Calculated properties

When the NdAu3Al7(0001) surface (space group R-3c) (half a plane of Nd termination above 3 Al) is calculated with r2SCAN, the average surface stress (fxx + fyy)/2 (positive in tension) is 1.2 N/m.
When a native Cd interstitial (Cd_i) in ordered Cd0.5Zn0.5Te (space group P-4m2) (in the growth that favours it most) is calculated with r2SCAN+rVV10 with HSE06 band edges (remark: further charges may be stable), the defect formation energy at the valence band maximum (q = +2) is -0.07 eV, the defect formation energy at the valence band maximum (q = +1) is 1.05 eV and the defect formation energy at the valence band maximum (q = 0) is 2.38 eV.
When ordered Mg0.2Cd0.4Zn0.4O (space group P1) is calculated with HSE06, the computed lowest direct band-gap energy E_dir is 1.970 eV.
When RbCdPuS3 (space group P2_1/m) is calculated with r2SCAN+rVV10, the n-type DOS effective mass is 8.9 mₑ, the effective density of states in the conduction band at room temperature is 6.7e+20 cm^-3, the spacing of the two lowest conduction bands in the spin channel of the CBM is 0.00 eV, the energy of the opposite-spin conduction band minimum above the CBM is 0.53 eV, the hole effective mass is 1.2 mₑ and the mh* (DOS) is 1.9 mₑ.
When PtSeO4 (space group Cmcm) (at 2.5 GPa) is calculated with DD-RSH-CAM, the computed lowest direct band-gap energy E_dir is 2.253 eV.
When electrons in Y2Si2O7 (space group Pnma) is calculated with HSE06 with spin–orbit coupling, the thermopower at 600 K for a doping level of 1e+18 cm⁻³ is -487 μV K⁻¹, the thermopower at 600 K for a doping level of 1e+19 cm⁻³ is -291 μV K⁻¹ and the thermopower at 600 K for a doping level of 1e+20 cm⁻³ is -121 μV K⁻¹.
We ran HSE06 on LuO2 (space group C2/m) and found that its lattice parameter along the a axis is 6.771 Å, its unit cell dimension b is 3.587 Å, its lattice parameter c is 6.061 Å, its crystallographic density Dx is 9.386 g cm⁻³, its average nearest-neighbour interatomic distance is 1.954 Å and its average O nearest-neighbor distance is 1.826 Å.
We ran G₀W₀@r2SCAN (with r2SCAN's spin-orbit coupling added) on PtAsP (space group P213) and found that its computed lowest direct G₀W₀ quasiparticle gap including SOC is 1.73 eV and its smallest vertical gap minus band gap by single-shot GW including spin-orbit effects is 0.61 eV.
When Co6Ni5Ir (space group Cmmm) is calculated with r2SCAN, the Co spin moment magnitude (with SOC) is 2.02 μB, the Ni spin moment magnitude (with SOC) is 0.78 μB, the Ir spin moment magnitude (with SOC) is 0.75 μB and the spin contribution to the total magnetic moment with SOC is 15.72 μB per formula unit.
We ran r2SCAN on CaU2O7 (space group R-3m) and found that its energy above hull (E_hull) is 33 meV per atom, its atomization energy per atom is 6.64 eV/atom, its crystallographic density Dx is 8.17 g cm⁻³ and its energy of formation including the spin-orbit interaction is -3.393 eV/atom.
We ran r2SCAN on RhPt6Au (space group P4/mmm) and found that its elastic constant C11 is 318 GPa, its elastic constant C12 is 205 GPa, its elastic constant C13 is 214 GPa, its elastic constant C33 is 309 GPa, its elastic constant C44 is 90.0 GPa and its elastic constant C66 is 84.9 GPa.
When layered double perovskite La2CuSnO6 is calculated with r2SCAN, the RMS atomic displacement (La, a axis, 298 K) is 0.074 Å, the rms displacement u_rms of La along [010] at T = 298 K is 0.074 Å, the root-mean-square displacement of lanthanum along the c axis at 298 K is 0.080 Å, the RMS atomic displacement (Cu, a axis, 298 K) is 0.066 Å, the rms displacement u_rms of Cu along [010] at T = 298 K is 0.062 Å and the root-mean-square displacement of copper along the c axis at 298 K is 0.090 Å.
When La2Al2I (space group P6_3/mmc) is calculated with r2SCAN+rVV10, the principal EFG component Vzz at the La site is 1.96 ×10²¹ V/m², the lanthanum electric field gradient (EFG) asymmetry parameter is 0.00, the modulus of the lanthanum nuclear quadrupole coupling e²Qq/h is 9.76 MHz, the highest zero-field quadrupole resonance frequency of the La nuclei is 2.09 MHz, the principal EFG component Vzz at the Al site is -0.14 ×10²¹ V/m² and the aluminum electric field gradient (EFG) asymmetry parameter is 0.00.
When Y2Fe2Al2C (space group C2/m) is calculated with r2SCAN, the principal EFG component Vzz at the Y site is -3.80 ×10²¹ V/m², the yttrium electric field gradient (EFG) asymmetry parameter is 0.84, the principal EFG component Vzz at the Fe site is -4.55 ×10²¹ V/m², the iron electric field gradient (EFG) asymmetry parameter is 0.32, the principal EFG component Vzz at the Al site is -1.61 ×10²¹ V/m² and the aluminum electric field gradient (EFG) asymmetry parameter is 0.92.
When Sr3In4Pb (space group Cmcm) is calculated with HSE06 with spin–orbit coupling, the undoped conductivity σ divided by scattering time τ at room temperature is 66 ×10¹⁸ per Ω m s, the undoped conductivity σ divided by scattering time τ at 600 K is 67 ×10¹⁸ per Ω m s and the undoped conductivity σ divided by scattering time τ at 900 K is 71 ×10¹⁸ per Ω m s.
When MgGeP2O8 (space group C2/m) (+1% uniaxial strain along [001]) is calculated with SevenNet-0+D3(BJ) (machine-learned potential), the total energy per atom referenced to zero strain is 0.362 meV per atom and the uniaxial tensile stress (negative in compression) is 1.088 GPa.
When Cs2NaInP2 (space group Ibam) is calculated with r2SCAN+rVV10, the VBM-referenced center of mass of the occupied P 3p partial DOS is -1.25 eV.
We ran r2SCAN+rVV10 with HSE06 band edges on rock-salt KF(100) on top of rhombohedral Ga2O3(10-11) and found that its valence band discontinuity ΔEv (positive if higher in KF) is -0.585 eV and its conduction band discontinuity ΔEc (positive if higher in KF) is 3.18 eV.
We ran r2SCAN on GdZrAu2Ga2 (space group P-6m2) and found that its DOS(EF) is 0.42 per eV per atom.
When Na3BiO4 (space group P2/c) is calculated with G₀W₀@r2SCAN, the computed fundamental band gap from G₀W₀ is 3.31 eV. As measured, Na3BiO4 (P2/c) has a band gap of 2.61 eV (monoclinic, powder).
When ZrPd5P (space group P4/mmm) is calculated with r2SCAN, the elastic constant C11 is 233 GPa, the elastic constant C12 is 172 GPa, the elastic constant C13 is 137 GPa, the elastic constant C33 is 265 GPa, the elastic constant C44 is 54.1 GPa and the elastic constant C66 is 88.8 GPa.
When SbSi3 on amorphous HfO2 is calculated with r2SCAN (remark: a learned potential made the glass), the vacuum work function of the separated metal slab is 4.730 eV and the unrelaxed W_sep is 1.196 J/m2.
We ran r2SCAN+rVV10 on NaInThCl6 (space group P-31c) and found that its modulus of the indium nuclear quadrupole coupling e²Qq/h is 10.4 MHz, its highest zero-field quadrupole resonance frequency of the In nuclei is 1.73 MHz, its principal EFG component Vzz at the Th site is 2.55 ×10²¹ V/m², its thorium electric field gradient (EFG) asymmetry parameter is 0.00, its modulus of the thorium nuclear quadrupole coupling e²Qq/h is 192 MHz and its highest zero-field quadrupole resonance frequency of the Th nuclei is 57.5 MHz.
When V5Fe (space group P4/mmm) is calculated with LDA, the volume is 12.0 Å³/atom.
We ran r2SCAN on CaLaGe3 (space group Cmcm) and found that its modulus of the lanthanum nuclear quadrupole coupling e²Qq/h is 35.5 MHz and its highest zero-field quadrupole resonance frequency of the La nuclei is 7.51 MHz.
When a vacancy on the S sublattice (VS) in Y2S3 (space group Pnma) (site 4c at 0.27 0.25 0.19) is calculated with DD-RSH-CAM (remark: further charges may be stable), the trap level Et − Ev (2+/+) is 1.57 eV, the trap depth Ec − Et (2+/+) is 0.09 eV, the trap level Et − Ev (+/0) is 1.64 eV and the trap depth Ec − Et (+/0) is 0.02 eV.
When Nb2OsB2 (space group P4/mnc) is calculated with r2SCAN, the principal EFG component Vzz at the Nb site is -3.78 ×10²¹ V/m², the niobium electric field gradient (EFG) asymmetry parameter is 0.57, the modulus of the niobium nuclear quadrupole coupling e²Qq/h is 29.3 MHz, the highest zero-field quadrupole resonance frequency of the Nb nuclei is 4.75 MHz and the principal EFG component Vzz at the B site is -0.29 ×10²¹ V/m².
We ran r2SCAN on Y3Mg3IrCuAu (space group P-6) and found that its Fermi-level DOS including spin-orbit effects is 0.81 per eV per atom.
When Co2NiPt (space group P4/mmm) is calculated with r2SCAN, the m(Co) is 2.12 μB, the m(Ni) is 0.87 μB and the m(Pt) is 0.38 μB.
We ran r2SCAN on Cs2SrP2O6 (space group R-3m) and found that its Bader partial charge averaged over Cs sites is 0.87 e, its Bader partial charge averaged over Sr sites is 1.70 e, its Bader partial charge averaged over P sites is 3.02 e and its Bader partial charge averaged over O sites is -1.58 e.
We ran HSE06 on HfPt (space group P4/nmm) and found that its lowest ω_opt(Γ) (< 0 if imaginary) is 64.13 cm⁻¹.
We ran r2SCAN on Mo2Co3Rh3 (space group Amm2) and found that its computed Eg is 0.00 eV.